First-principles data

cubic BAs / PET-OMat-S (machine-learned potential) / atomic volume 14.0 Å³ per atom; vs measured: volume = 13.63 Å³/atom (diffraction)